Calculated properties

## SnO2(100)/K2S3(110) interface
r2SCAN+rVV10 results
W_sep: 0.570 J m-2
minimum distance across the interface d_min: 2.49 Å
dipole-induced potential shift at the interface: 2.26 eV

## PtSe2(0001)/Gd2BiO2(001) interface
r2SCAN+rVV10 results
W_sep: 2.24 J m-2
minimum distance across the interface d_min: 2.88 Å
contact potential across the interface: 1.03 eV

## CaSn3 in P4mm
DFT (r2SCAN) results
reflectance at 450 nm: 78 %
reflectance at 550 nm: 81 %
reflectance at 633 nm: 80 %
reflectance at 650 nm: 80 %

## YCu12 in I4/mmm, tetragonal
DFT (r2SCAN) results
electronic density of states at the Fermi level N(E_F): 0.36 per eV per atom

## ScCu4As2 in P42/mnm, tetragonal
DFT (r2SCAN) results
DOS within ~0.4 eV of E_F: 0.292 states/eV per atom

## Pd3Bi in Pmma, orthorhombic
DFT (r2SCAN) results
DOS at the Fermi level (SOC included): 0.45 per eV per atom

## AlGaSb2(110) contacted by Sc
r2SCAN with HSE06 band edges results
remark: this method failed a lab check: a barrier's change between two contacts on one III–V crystal; this method failed a lab check: a barrier's change between two nitrides or other such compounds on Si or Ge
electron injection barrier: 0.53 eV
hole injection barrier: 0.32 eV

## Ca2YS3 in P-3m1, trigonal
DFT (r2SCAN) results
cell length a: 3.961 Å
c lattice constant: 9.812 Å
theoretical density: 3.303 g/cm^3
mean NN distance: 2.801 Å

## Y3Al in Pm-3m, cubic
DFT (r2SCAN) results
plasma frequency: 3.00 eV
Fermi velocity v_F (rms): 3.45 ×10⁵ m/s
ρλ: 20.8 ×10⁻¹⁶ Ω m²
spin polarisation of the current: 6 %

## BeCN2 in I-42d, tetragonal, Mg_{Be}, chemical potentials set by the host's decomposition products
r2SCAN with HSE06 band edges results
remark: further charges may be stable
formation energy with the Fermi level at midgap: 0.67 eV

## Ca2MgBiN in P4/mmm, tetragonal, CB electrons
HSE06 + spin-orbit coupling results
thermoelectric power at 900 K and a carrier density of 1e+18 cm⁻³: 4 uV/K
thermoelectric power at 900 K and a carrier density of 1e+19 cm⁻³: -6 uV/K
thermoelectric power at 900 K and a carrier density of 1e+20 cm⁻³: -71 uV/K

## MgCo6Ga6 in Immm
DFT (r2SCAN) results
plasma frequency: 4.28 eV
Fermi velocity v_F (rms): 4.64 ×10⁵ m/s
ρλ: 14.4 ×10⁻¹⁶ Ω m²
minimum plasma frequency: 3.53 eV
plasma frequency along the direction where it is highest: 5.21 eV
product of resistivity and electron mean free path along the most favourable axis: 9.68 ×10⁻¹⁶ Ω m²

## In2Ga2S3Se in Cm
vdW-DF-C09 results
theoretical E_gap: 0.9 eV

## ordered Sn0.5Ge0.5Se0.125S0.875 (0 0 1) surface in Pm, monoclinic
r2SCAN+rVV10 results
surface energy: 0.3 J m-2

## C12H12S4 in P21/c, monoclinic, external pressure of 4 GPa
HSE06+D3(BJ) results
remark: doubtful: the cell isn't fully relaxed
CBM effective mass: 5.56 m0

## Sr2TiO4 (strontium orthotitanate) in P21/c, monoclinic
DFT (r2SCAN) results
high-frequency dielectric constant: 3.46
ε_ion: 8.59
optical refractive index: 1.86
birefringence Δn: 0.052
below-bandgap Fresnel reflectance: 0.090
α_e: 11.7 Å³ per formula unit
experiment: Sr2TiO4 (I4/mmm): electronic permittivity = 4.5 (powder, infrared reflectivity fit)

## Ga4SnS7 in Pc, monoclinic, CB electrons
HSE06 + spin-orbit coupling results
thermoelectric power at 600 K and a carrier density of 1e+18 cm⁻³: -534 uV/K
thermoelectric power at 600 K and a carrier density of 1e+19 cm⁻³: -339 uV/K
thermoelectric power at 600 K and a carrier density of 1e+20 cm⁻³: -168 uV/K
thermoelectric power at 600 K and a carrier density of 1e+21 cm⁻³: -66 uV/K

## Au2TiAl in Fm-3m, cubic
DFT (r2SCAN) results
elastic stiffness constant C11: 163 GPa
elastic stiffness constant C12: 153 GPa
elastic stiffness constant C44: 64.0 GPa

## Sm2ThS5 in Pnma, orthorhombic, 300 K
DFT (r2SCAN) results
frequency below which phonons contribute 50% of κ_L in 100 nm grains: 45 cm⁻¹
frequency below which phonons contribute 90% of κ_L in 100 nm grains: 127 cm⁻¹

## Pt2CoSi in Fmmm, orthorhombic
DFT (PBEsol) results
cell volume per atom: 13 Å³/atom

## ZrRhAu2 in P4/mmm, tetragonal
DFT (PBEsol) results
wavenumber of the lowest-lying optical phonon at the Brillouin zone centre (negative if imaginary): 92.05 cm⁻¹

## 2D heterostructure PtO2/HfNCl
r2SCAN+rVV10 results
adhesion energy: 14.85 meV/Å²
interlayer distance: 2.942 Å
interface dipole (ID): 0.07 eV

## Cu2MgBr4 in I-42m, tetragonal
r2SCAN+rVV10 results
basal-plane hole effective mass: 2.2 m0
hole effective mass along c: 6.1 m0

## Zr31SbO64 in I-4m2, tetragonal
hybrid DFT (HSE06) results
theoretical E_gap: 2.8 eV